{"compound": "As1 Ca1 Sb1 Sr1 Zn1", "space_group": "Cmc21", "system": "electrons", "method": "HSE06+SOC", "thermoelectric power at 600 K and a carrier density of 1e+18 cm⁻³ [μV K⁻¹]": -478, "thermoelectric power at 600 K and a carrier density of 1e+19 cm⁻³ [μV K⁻¹]": -284, "thermoelectric power at 600 K and a carrier density of 1e+20 cm⁻³ [μV K⁻¹]": -115}
{"compound": "Ca2SSe", "space_group": "R-3m", "system": "-1.5% biaxial strain in the (0001) plane", "method": "GGA-PBEsol", "softest optical mode frequency at q = 0 (negative if unstable) [cm^-1]": 152.3, "average electronic part of the relative permittivity": 5.610, "average lattice thermal conductivity at 300 K [W/m-K]": 11.30, "in-plane (⊥ c) lattice thermal conductivity at 300 K [W/m-K]": 11.41, "phonon thermal conductivity along the c-axis at 300 K [W/m-K]": 11.09, "κl,avg (300 K, no isotope scattering) [W/m-K]": 12.05}
{"compound": "W2AlRh", "space_group": "Pmm2", "method": "r²SCAN", "calculated band gap Eg [eV]": 0.00}
{"compound": "As1 La1 Y1", "space_group": "I4/mmm", "method": "r2SCAN+rVV10", "L*": 74, "a* value": 2, "CIELAB yellow-blue coordinate b*": 9, "CIELAB chroma C*": 9}
{"compound": "Hf1 Mg1 N4 Nb2", "space_group": "P2/m", "method": "r²SCAN", "width of the hyperbolic frequency range [eV]": 0.65, "average interband dielectric loss factor ε″ over the 800–2500 nm band": 17}
{"compound": "Cu2SO4", "space_group": "Fddd", "system": "holes", "method": "HSE06+SOC", "thermoelectric power at 300 K and a carrier density of 1e+18 cm⁻³ [μV K⁻¹]": 732, "thermoelectric power at 300 K and a carrier density of 1e+19 cm⁻³ [μV K⁻¹]": 534, "thermoelectric power at 300 K and a carrier density of 1e+20 cm⁻³ [μV K⁻¹]": 336, "thermoelectric power at 300 K and a carrier density of 1e+21 cm⁻³ [μV K⁻¹]": 145}
{"compound": "barium metaantimonate (BaSb2O6)", "space_group": "P-31m", "system": "molybdenum atom occupying an antimony lattice site (Mo_Sb)", "method": "HSE", "charge-state transition level (0/1+) referenced to the VBM [eV]": 2.77, "charge-state transition level (0/1+) under the CBM [eV]": 2.06}
{"compound": "Ni1 Si1 V6", "space_group": "Pm-3", "method": "r²SCAN", "remark": "metallic, and in good metals electrons carry most of the heat", "bulk-to-shear modulus ratio": 2.05, "longitudinal elastic wave velocity (vl) [km/s]": 7.28, "S-wave velocity VS [km/s]": 3.95, "average sound velocity [km/s]": 4.41, "TD [K]": 563, "minimum phonon thermal conductivity [W/m-K]": 1.6}
{"compound": "Bi2 Mo1 O6", "space_group": "C2/m", "method": "r2SCAN+rVV10", "mass per unit volume [g/cm³]": 8.31, "decomposition energy ΔEd (compound minus competing phases) [meV/atom]": 28, "cohesion energy [eV atom⁻¹]": 4.88, "experiment": "Bi2 Mo1 O6 (γ'', orthorhombic, metastable): density 7.85 g/cm³ (X-ray density)"}
{"compound": "diyttrium trisulfide (Y2S3)", "space_group": "Pnma", "system": "(010)-oriented surface, 5.7 Å film", "method": "r²SCAN", "E_vac − E_CBM [eV]": 3.68}
{"compound": "Hf1 Mo4 Sc1", "space_group": "F-43m", "method": "r²SCAN", "remark": "metallic, and in good metals electrons carry most of the heat", "electronic contribution to the thermal conductivity at 300 K (Wiedemann–Franz law) [W/m-K]": 40, "bulk-to-shear modulus ratio": 3.02, "longitudinal elastic wave velocity (vl) [km/s]": 5.36, "S-wave velocity VS [km/s]": 2.57, "average sound velocity [km/s]": 2.89, "TD [K]": 328, "minimum phonon thermal conductivity [W/m-K]": 0.85}
{"compound": "(010) Al2 In3 N3 P2 surface", "space_group": "Cm", "system": "3.6 Å film", "method": "HSEsol", "E_vac − E_CBM [eV]": 3.39}
{"compound": "Cl6 Cu1 K2 Li1", "space_group": "P21/c", "method": "r2SCAN+rVV10", "energy offset between the first and second valence bands [eV]": 0.02}
{"compound": "B1 Ge3 V5", "space_group": "P63/mcm", "method": "r²SCAN", "B 2p PDOS per atom integrated over occupied states": 2.5, "normalized first moment of the occupied B 2p projected density of states about EF [eV]": -3.81}
{"compound": "Ir2 Ni1 Y4", "space_group": "R-3m", "method": "r²SCAN", "interband part of Im ε(ω) at a photon energy of 3 eV": 9.1, "interband part of Im ε(ω) at a photon energy of 5 eV": 9.0}
{"compound": "Bi1 In1 O4", "space_group": "Cmmm", "system": "+0.75% biaxial strain in the (001) plane", "method": "SevenNet-l3i5 (machine-learned potential)", "softest optical mode frequency at q = 0 (negative if unstable) [cm^-1]": 86.91}
{"compound": "rhombohedral tetraboron carbide", "space_group": "R-3m", "method": "revTPSS", "unit-cell edge length a [Å]": 5.622, "lattice parameter c [Å]": 12.070, "experiment": "a = 5.599, c = 12.075 Å (rhombohedral)"}
{"compound": "mcconnellite (copper(I) chromite)", "method": "optB88-vdW", "G_iso [GPa]": 53.0, "effective isotropic Young modulus Y [GPa]": 143, "effective isotropic Poisson ratio": 0.346, "single-crystal elastic constant C11 [GPa]": 199, "single-crystal elastic constant C12 [GPa]": 73.6, "single-crystal elastic constant C13 [GPa]": 138, "experiment": "C11 242 GPa (experimental value quoted from Aktas et al.)"}
{"compound": "K5PaO5", "space_group": "C2/m", "method": "HSE", "calculated band gap Eg [eV]": 3.57}
{"compound": "V(CN2)F", "space_group": "Cmcm", "method": "r2SCAN+rVV10", "in-plane electron mass [m_e]": 1.9, "density of states effective mass for electrons [m_e]": 5.2, "Nc at 300 K [cm⁻³]": 3e+20, "energy separation to the next conduction band of the same spin [eV]": 0.20, "hole effective mass mp* [m_e]": 3.1, "mh* (∥ layers) [m_e]": 2.5}
{"compound": "(111) α-triberyllium dinitride surface", "system": "terminated by 3 Be over 3 Be and 6 Be, from the bulk band edges", "method": "r²SCAN", "E_vac − E_CBM [eV]": 0.68}
{"compound": "Ag2 Y2 Zn3", "space_group": "C2/m", "method": "r²SCAN", "real part of the dielectric constant at a wavelength of 633 nm": -11, "imaginary part of the dielectric function at 633 nm": 13}
{"compound": "Al2 La6 N6 Sr1 Th1", "space_group": "Amm2", "method": "r²SCAN", "shear modulus [GPa]": 49, "Young's modulus E [GPa]": 121}
{"compound": "discandium trisulfide (Sc2S3)", "space_group": "C2/m", "method": "r2SCAN+SOC", "spin-orbit split-off energy [eV]": 0.098, "spin splitting of the valence band [meV]": 0.00, "α (VB spin splitting) [eV Å]": 0.00, "conduction-electron spin splitting [meV]": 0.00, "k-linear conduction-band spin-splitting coefficient [eV Å]": 0.00}
{"compound": "potassium ferricyanide (K3Fe(CN)6), 1M polytype", "method": "r²SCAN", "first-order pressure coefficient of the electronic gap [meV/GPa]": -28.3, "calculated dE_g/d ln V [eV]": 0.52, "calculated slope of the minimum direct gap vs. ln(V/V0) [eV]": 0.52, "d ln μ/d ln V of the magnetic moment μ": 0.01, "bulk modulus −V(∂P/∂V) [GPa]": 18.6}
{"compound": "Sc2Te", "space_group": "C2/m", "method": "r2SCAN+rVV10", "bulk modulus K [GPa]": 69}
{"compound": "Ba4 Nb2 O12 Te1", "space_group": "R3m", "system": "iron atom occupying a niobium lattice site (Fe_Nb), site 3a at 0 0 0.29", "method": "r2SCAN with HSE06 band edges", "number of unpaired spins in charge state 0": 3, "number of unpaired spins in charge state -1": 4, "number of unpaired spins in charge state -2": 5, "number of unpaired spins in charge state -4": 5}
{"compound": "Al1 La3 Pt8", "space_group": "R3m", "method": "r²SCAN", "plasma frequency [eV]": 2.95, "Fermi velocity vF (rms) [×10⁵ m/s]": 3.20, "ρλ [×10⁻¹⁶ Ω m²]": 19.8, "lowest free-carrier plasma energy [eV]": 2.80, "largest principal value of ωp [eV]": 3.03, "product of bulk resistivity and mean free path (ρ0λ) along the optimal axis [×10⁻¹⁶ Ω m²]": 18.5}
{"compound": "Y8Ni2Pd", "space_group": "C2/m", "method": "r²SCAN", "principal EFG component Vzz at the Ni site [×10²¹ V/m²]": -3.79, "Ni quadrupolar asymmetry parameter ηQ": 0.91, "size of the Ni NMR quadrupolar coupling CQ [MHz]": 14.8, "frequency of the uppermost Ni NQR line [MHz]": 8.38, "principal EFG component Vzz at the Pd site [×10²¹ V/m²]": -2.06, "Pd quadrupolar asymmetry parameter ηQ": 0.76}
{"compound": "Cd1 Hg1 S3 Te2 Zn3", "space_group": "Cm", "method": "GGA-PBEsol", "softest optical mode frequency at q = 0 (negative if unstable) [cm^-1]": 23.51}
{"compound": "Al1 Ni1 Pt1 Zr1", "space_group": "F-43m", "method": "r²SCAN", "σ_abs/V for a small spherical nanoparticle in water at λ = 400–700 nm [μm²/μm³]": 14, "σ_abs/V for a small spherical nanoparticle in water at λ = 700–1350 nm [μm²/μm³]": 10}
{"compound": "P1 Sn1 Te3", "space_group": "Pc", "method": "r2SCAN+rVV10", "single-crystal elastic constant C46 [GPa]": -1.4}